Simulation summary

r2SCAN+rVV10 predicts that Sb₈Se₉S₃ [P1̄] has an isochoric heat capacity (50 K) of 218 J/(mol K), an isochoric heat capacity (100 K) of 370 J/(mol K), an isochoric heat capacity (200 K) of 458 J/(mol K), an isochoric heat capacity (298 K) of 480 J/(mol K), an isochoric heat capacity (600 K) of 494 J/(mol K) and an isochoric heat capacity (1000 K) of 498 J/(mol K).

PBEsol+DMFT predicts that Al₂Co₃V [P4/mmm] has an electronic heat capacity coefficient γ of 33.768 mJ/(mol K²).

DFT-r2SCAN gives PdRb₂C₂ [P3̄m1] a vibrational entropy (50 K) of 39.5 J/(mol K), a vibrational entropy (100 K) of 83.5 J/(mol K), a vibrational entropy (200 K) of 143.0 J/(mol K), a vibrational entropy (298 K) of 183.5 J/(mol K), a vibrational entropy (600 K) of 260.5 J/(mol K) and a vibrational entropy (1000 K) of 321.0 J/(mol K).

DFT-r2SCAN predicts that Rh₉La₃GeB₂ [P3̄m1] has an energy above hull of 54 meV/atom, a cohesive energy of 5.82 eV/atom, a states at Fermi level of 0.73 per eV per atom, an unenhanced Sommerfeld coefficient of 25.9 mJ/(mol K²) and a density of 9.56 g/cm³.

DFT-r2SCAN gives Mn2AsP [P-6m2] an energy above hull of 18 meV/atom, a cohesive energy of 3.66 eV/atom, a states at Fermi level of 0.44 per eV per atom, an unenhanced Sommerfeld coefficient of 4.12 mJ/(mol K²) and a density of 5.74 g/cm³.

Measurements on FeS (P4/nmm) find a Sommerfeld coefficient of 3.8 mJ/(mol K²) (from 0.4 to 15 K, from the heat capacity, on crystals). PBEsol+DMFT predicts that FeS [P4/nmm] (under uniaxial strain of -2% in the [100] direction) has an electronic heat capacity coefficient γ of 3.140 mJ/(mol K²).

r2SCAN+rVV10 predicts that LaSr₃P₃ [P2₁3] has an isochoric heat capacity (50 K) of 58.8 J/(mol K), an isochoric heat capacity (100 K) of 117.6 J/(mol K), an isochoric heat capacity (200 K) of 155.4 J/(mol K), an isochoric heat capacity (298 K) of 165.9 J/(mol K), an isochoric heat capacity (600 K) of 172.2 J/(mol K) and an isochoric heat capacity (1000 K) of 173.6 J/(mol K).

r2SCAN+rVV10 predicts that amorphous Si65Y27Al8 oxynitride with 20% N (remark: a learned potential made the glass) has a vibrational entropy at 300 K of 1.82 k_B per atom and a zero-point energy of 93.8 meV/atom.

DFT-r2SCAN predicts that LuRuH4 [Ama2] has an energy above hull of 0.0 meV/atom, a cohesive energy of 3.84 eV/atom, a states at Fermi level of 0.10 per eV per atom, an unenhanced Sommerfeld coefficient of 1.44 mJ/(mol K²) and a density of 9.14 g/cm³.

DFT-r2SCAN gives AuSr₂ [Fm3̄m] a lowest optical phonon at the zone centre (negative if imaginary) of 85.18 cm⁻¹, a mean linear thermal expansion coefficient at 300 K of 24.12 10⁻⁶/K, a mean Grüneisen parameter at 300 K of 1.704, a heat capacity at constant pressure at 300 K of 78.66 J/(mol K) and an entropy at 298.15 K of 161.10 J/(mol K).

DFT-r2SCAN predicts that Zn₄AuAg₄ [I4/mmm] has an energy above hull of 49 meV/atom, a cohesive energy of 2.36 eV/atom, a states at Fermi level of 0.26 per eV per atom, an unenhanced Sommerfeld coefficient of 5.40 mJ/(mol K²), a density of 10.33 g/cm³ and a formation energy with spin-orbit coupling of -0.047 eV/atom.

PBEsol+DMFT gives TiTaSi₄ [Amm2] an electronic heat capacity coefficient γ of 6.774 mJ/(mol K²).

DFT-r2SCAN predicts that Ag₅Hf₃ [P4/mmm] has an energy above hull of 79 meV/atom, a cohesive energy of 4.18 eV/atom, a states at Fermi level of 0.60 per eV per atom, an unenhanced Sommerfeld coefficient of 11.36 mJ/(mol K²), a density of 11.72 g/cm³ and a formation energy with spin-orbit coupling of -0.003 eV/atom.

r2SCAN+U gives Mo₂FeCsO₈ [P3̄] a vibrational entropy (50 K) of 42 J/(mol K), a vibrational entropy (100 K) of 104 J/(mol K), a vibrational entropy (200 K) of 215 J/(mol K), a vibrational entropy (298 K) of 299 J/(mol K), a vibrational entropy (600 K) of 475 J/(mol K) and a vibrational entropy (1000 K) of 619 J/(mol K).

r2SCAN+rVV10 predicts that ScLa₂Sb₂ [P4/mbm] has an energy above hull of 86 meV/atom, a cohesive energy of 4.80 eV/atom, a states at Fermi level of 0.86 per eV per atom, an unenhanced Sommerfeld coefficient of 10.10 mJ/(mol K²), a density of 6.26 g/cm³ and a formation energy with spin-orbit coupling of -1.150 eV/atom.

PBEsol+DMFT predicts that Co₂Si [Fm3̄m] has an electronic heat capacity coefficient γ of 16.749 mJ/(mol K²).